DFT results

Compound; Symmetry; System; Functional; Remark; Result; experiment
Pb7Se3Te4; R-3m; +0.8% uniaxial strain along [0001]; GGA-PBEsol; -; computed direct band gap 0.459 eV; -
HfTi4S3Se7; P3m1, #156; in the HfSn4S3Se7 lattice; r²SCAN+D3(BJ); -; computed direct band gap 0.232 eV; -
InGaBAlAs4; Pm, #6; -; HSE12s; -; "computed direct band gap 0.482 eV; directionally averaged hole effective mass (harmonic mean) 0.130 m_0"; -
MgHg2Be2Se5; I-4m2; -; r²SCAN; -; computed direct band gap 1.206 eV; -
Ga3B3As4Sb2; P3m1, #156; -; r²SCAN; doubtful: the gap is so narrow that the bands may be crossed or inverted; computed direct band gap 0.090 eV; -
YSO; Cmce, #64; -; LDA; -; computed direct band gap 1.953 eV; -
InAl3P3As; P3m1, #156; -; HSE; -; "computed direct band gap 2.430 eV; G_H 44.02 GPa; polycrystalline Young's modulus (Hill) 111.8 GPa; C11 144.5 GPa; C12 55.02 GPa; C13 40.57 GPa"; -
K2Mg2PSb; P4mm, #99; -; evGW0@r²SCAN; -; computed direct band gap 2.344 eV; -
AlN; P4_2/mnm, #136; (110) in-plane biaxial strain of -2%; B3PW91; -; computed direct band gap 5.832 eV; AlN (F-43m): smallest direct gap = 5.93 eV (film, spectroscopic ellipsometry)
Cs2ZnGeSe4; P4/nbm; -; LDA; -; computed direct band gap 1.460 eV; -
AuCuO; P2_1/m, #11; -; GGA-PBEsol; -; computed direct band gap 0.175 eV; -
CsCdGaCl6; P312; on the lattice of CsPbGaCl6; HSE; -; computed direct band gap 4.515 eV; -
15R-ZnS; -; uniaxially strained by +1.5% along [0001], zero transverse strain; HSE; -; "computed direct band gap 3.246 eV; directionally averaged hole effective mass (harmonic mean) 0.479 m_0; E(ε) − E(0) 1.651 meV atom⁻¹; uniaxial tensile stress (negative in compression) 1.664 GPa"; "unstrained ZnS (phase not stated): hole mass = 0.58 m_e (300 K, zincblende and wurtzite not distinguished); unstrained ZnS (sphalerite, F-43m): band gap = 3.7 eV (0 K)"
SnSi5C6; P31m; -; evGW0@r²SCAN; -; computed direct band gap 3.204 eV; -
MgNbOsGa; F-43m; -; CAM-B3LYP; -; computed direct band gap 3.752 eV; -
CuAlSSe; Cc, #9; -; HISS; -; computed direct band gap 3.279 eV; -
Mg2Cd2ZnTe5; R3m, #160; applied [0001]–[1-100] shear of +1.12%; HSE; -; computed direct band gap 2.037 eV; -
BaScCuTe3; Cmcm, #63; -; HSE; -; computed direct band gap 1.278 eV; -
rosiaite-type PbSb2O6; -; +1.5% [1-100] uniaxial strain; r²SCAN; -; computed direct band gap 2.821 eV; -
Sr2CaPBi; P4/mmm; at 6 GPa; HSE; -; computed direct band gap 0.525 eV; -
SbN9; R-3, #148; -; GW (G0W0@HSE06); -; "computed direct band gap 5.342 eV; median ħω of optical transitions 8.346 eV"; -
WSeCl4; P-1, #2; in the WSCl4 lattice; HSE06+D3(BJ); -; computed direct band gap 2.253 eV; -
ZrS2; P63mc; -; HSE06+D3(BJ); -; "computed direct band gap 2.227 eV; G_H 27.85 GPa; polycrystalline Young's modulus (Hill) 69.51 GPa; C11 150.4 GPa; C12 30.88 GPa; C13 13.80 GPa"; -
Sc4GaAl3N8; R3m; on the lattice of Sc4InAl3N8; r²SCAN; -; computed direct band gap 1.489 eV; -
GaAl3N4; P-4m2; +2% biaxial strain in the (100) plane, other dimensions held; evGW0@PBEsol; -; computed direct band gap 4.713 eV; GaAl3N4 (alloy, P63mc): band gap = 5.2 eV (film, doped, 295 K, photoluminescence)
6H-SiC; P63mc; +2.4% biaxial strain in the (0001) plane, other dimensions held; evGW0@PBEsol; -; computed direct band gap 4.119 eV; unstrained SiC (cubic, F-43m): smallest direct gap = 6.0 eV (300 K)
Cs2MgPbCl6; Fm-3m, #225; -; HSE; -; computed direct band gap 5.094 eV; -
LiAgAl2Sn2Se8; Imm2; +0.5% uniaxial strain along [001]; GW (G0W0@PBEsol); -; "computed direct band gap 0.645 eV; median ħω of optical transitions 4.996 eV"; -
Cd3Zn2Se2Te3; R3m, #160; (0001) in-plane biaxial strain of +1.5%, no out-of-plane cell relaxation; LMBJ; -; computed direct band gap 1.502 eV; -
CaV2O2F8; C2/m, #12; at p = 1 GPa; HSE; -; computed direct band gap 5.060 eV; -
Li2TlAsS4; I-42m, #121; -; MVS; -; computed direct band gap 1.614 eV; -
ScAlN2; I4_1/amd, #141; (001) in-plane biaxial strain of +1.5%; LDA; -; computed direct band gap 0.886 eV; -